Task: estimate the r2SCAN meta-GGA result for Ti6IrBi2 (space group P-62m) (remark: With all its spins parallel, the crystal lies 23 meV per spin above this order in r2SCAN, which is far less than in the model. So its spins don't follow the model, and none of these values can be relied on).
Answer: Weiss temperature θW -387 K

Task: estimate the DFT-LDA result for substitutional I on the Se site (next to 4 In) in MgMnIn4Se8 (space group R3m) (1 in every 16 substituted) (remark: not the ground state).
Answer: electronic DOS in a window of about ±0.4 eV centered on the Fermi energy 0.142 states/eV per atom, spin polarization near the Fermi level -3.72 %, total spin magnetic moment of the cell 9.499 μB and largest single-site spin moment (m_max) 4.575 μB

Task: estimate the r2SCAN meta-GGA result for a SrSi6N8(0 1 0) slab (space group Imm2) (outermost layer 2 N, subsurface N).
Answer: specific surface energy 2.42 J/m²

Q: What does r2SCAN+rVV10 give for Cs2KCmCl6 (space group Fm-3m)?
A: The 300 K effective density of valence-band states NV is 3.2e+20 per cm³, the E(VB) − E(VB−1) in the spin channel of the valence-band maximum is 0.00 eV and the separation of the valence-band edges of the two spin channels is 0.66 eV.

Task: estimate the r2SCAN shifted to the HSE06 gap result for RaPdF4 (space group Cmc21).
Answer: static refractive index n(0) 1.73, high-frequency dielectric constant ε∞ 3.00, n(589 nm) 1.79, optical birefringence (λ → ∞) 0.178, refractive-index anisotropy at 589 nm 0.237 and constringence 15

Task: estimate the r2SCAN with HSE06 band edges result for interstitial Mg in diamond cubic Si (space group Fd-3m) (in the growth that favours it most) (remark: further charges may be stable).
Answer: formation energy in the +2 charge state with the Fermi level at the valence band maximum 1.01 eV, formation energy in the +1 charge state with the Fermi level at the valence band maximum 2.05 eV and formation energy in the 0 charge state with the Fermi level at the valence band maximum 3.17 eV

Q: What does PET-OMAD-S (machine-learned potential) give for aluminium niobate (AlNbO4) (space group P2/c) (remark: without LO-TO splitting)?
A: The highest phonon wavenumber at q = 0 (without LO–TO splitting) is 821 1/cm.

Q: What does r2SCAN meta-GGA give for Nb5Mn4Fe (space group P4/mmm)?
A: The colour parameter L* is 83, the CIE 1976 a* coordinate is 0.00, the CIE 1976 b* coordinate is 1 and the CIE 1976 a,b chroma is 2.

Q: What does r2SCAN+rVV10 give for C17H14NOP (space group P-1)?
A: The energy above the hull (EAH) is 213 meV/atom, the E_coh is 5.19 eV/atom and the density is 1.37 g/cm^3.

Q: What does r2SCAN+D3(BJ) give for CB4Cl6O (space group R3m) (at p = 0.5 GPa) (remark: doubtful)?
A: The hole conductivity effective mass (directional harmonic mean) is 5.885 mₑ.

Q: What does r2SCAN meta-GGA give for MgIr2Ga (space group P4/mmm)?
A: The unsigned quadrupole coupling constant (QCC) of Ga is 10.9 MHz and the frequency of the uppermost Ga NQR line is 5.44 MHz.

Task: estimate the AMSET without the carriers' screening of phonons (r2SCAN's bands fitted to HSE06's, with spin-orbit coupling) result for Y2TeSe2 (space group Immm).
Answer: relative contribution of polar optical phonons to hole scattering in the pure crystal at 600 K 98 %, AMSET p-type PF_best/PF_worst at 600 K and the optimal doping for the best axis 3.9, maximum p-type power factor along the best axis at 600 K from AMSET 10.6 μW/(cm K²), hole conductivity σp from AMSET (10¹⁹ holes/cm³, 600 K) 18 S/cm and μh (p = 10¹⁹ cm⁻³, 600 K, AMSET) 11 cm²/Vs

Q: What does B1WC give for BaSrLaTaO6 (space group Cm)?
A: The calculated electronic band gap is 5.06 eV.

Q: What does r2SCAN meta-GGA give for an arsenopyrite-type FeAsSe(0 0 1) slab (treated as non-magnetic)?
A: The specific surface energy is 1.01 J/m².

Task: estimate the HISS result for BaMg2SeS2 (space group Immm) (+1.5% uniaxial strain along [001]).
Answer: calculated direct band gap 3.103 eV

Experiment gives NaCrSi2O6 (C2/c) an ordered moment of 2.3 μB (for Cr).
Q: What does revPBE give for NaCrSi2O6 (space group C2/c)?
A: The local spin moment on Cr is 2.39 μB.

Q: What does DFT (PBEsol) give for Pd2Cl5F3 (space group Cm)?
A: The lowest optical phonon frequency at Γ (imaginary shown as negative) is 58.82 1/cm.

Task: estimate the r2SCAN meta-GGA result for FeRuSb4 (space group P2/m).
Answer: number of electrons in occupied 3d states per Fe atom 7.0, normalized first moment of the occupied Fe 3d projected density of states about EF -1.99 eV, number of electrons in occupied 4d states per Ru atom 7.6, normalized first moment of the occupied Ru 4d projected density of states about EF -2.42 eV, number of electrons in occupied 5s states per Sb atom 1.7 and normalized first moment of the occupied Sb 5s projected density of states about EF -9.47 eV

Task: estimate the r2SCAN meta-GGA result for La2IrAgZn (space group P21/m).
Answer: single-crystal elastic constant C46 4.4 GPa

Task: estimate the evGW0@r2SCAN result for a neutral As-on-Sb antisite (site 2 of 3) in Al5As2Sb3 (space group R3m) (40-atom cell).
Answer: calculated largest eigenvalue gap in the neighborhood of the Fermi level 1.403 eV and calculated energy of the lowest unoccupied state relative to the highest occupied state 1.403 eV

Q: What does r2SCAN meta-GGA give for Y3Pd5 (space group Cmcm)?
A: The Im ε_inter at ħω = 0.5 eV is 63, the Im ε_inter at ħω = 0.75 eV is 36, the Im ε_inter at ħω = 1 eV is 32, the Im ε_inter at ħω = 1.25 eV is 26, the Im ε_inter at ħω = 1.5 eV is 20 and the Im ε_inter at ħω = 2 eV is 15.

Task: estimate the r2SCAN+rVV10 result for Cu2WTe4 (space group I-42m).
Answer: compression modulus 26 GPa

Task: estimate the r2SCAN meta-GGA result for the (101) surface of Ni5Cu (space group P4/mmm) (4.8 Å film).
Answer: magnetization M 0.67 μ_B/atom

Q: What does r2SCAN meta-GGA give for Zr4Nb2C3S3 (space group C2/c)?
A: The g(EF) is 0.37 per eV per atom.

Task: estimate the r2SCAN with HSE06 band edges result for substitutional La on the Sr site in SrMg2S3 (space group P-3m1) (at the defect's most favorable μ limit) (remark: further charges may be stable).
Answer: defect formation energy at mid-gap -0.58 eV

Task: estimate the r2SCAN meta-GGA result for TiZn2Ga (space group P4/mmm).
Answer: dNN(Ti–Ga) 2.71 Å and nearest-neighbour Zn–Zn distance 2.71 Å

Task: estimate the rSCAN result for beryllium selenate (BeSeO4) (space group I-4).
Answer: calculated direct band gap 5.467 eV

Task: estimate the r2SCAN meta-GGA result for Li-natrolite (Li2Al2Si3O10·2H2O).
Answer: mean on-site interatomic force constant (IFC) for Li 38 N/m, mean on-site interatomic force constant (IFC) for Al 488 N/m, mean on-site interatomic force constant (IFC) for H 279 N/m, mean on-site interatomic force constant (IFC) for Si 785 N/m and mean on-site interatomic force constant (IFC) for O 396 N/m

Q: What does rev-vdW-DF2 give for Ca6BiO6 (space group I4/mmm)?
A: The density is 4.53 g/cm^3, the E_hull (compound itself excluded from the hull) is 96 meV/atom and the DOS at the Fermi level is 0.09 per eV per atom.

Task: estimate the r2SCAN meta-GGA result for ScHfNi2Sb2 (space group I-42d).
Answer: 3d-projected local density of states at the Fermi level per eV per scandium atom 0.53, 5d-projected local density of states at the Fermi level per eV per hafnium atom 0.63, 3d-projected local density of states at the Fermi level per eV per nickel atom 0.31, 5s-projected local density of states at the Fermi level per eV per antimony atom 0.010 and 5p-projected local density of states at the Fermi level per eV per antimony atom 0.15

Task: estimate the r2SCAN+D3(BJ)-ATM result for RhPdZnGe (space group P4mm).
Answer: resistivity–mean free path product in the basal plane 10.49 10⁻¹⁶ Ω m² and c-axis resistivity–mean free path product 20.32 10⁻¹⁶ Ω m²

Task: estimate the r2SCAN meta-GGA result for BaFePdP2 (space group F222).
Answer: compression modulus 72 GPa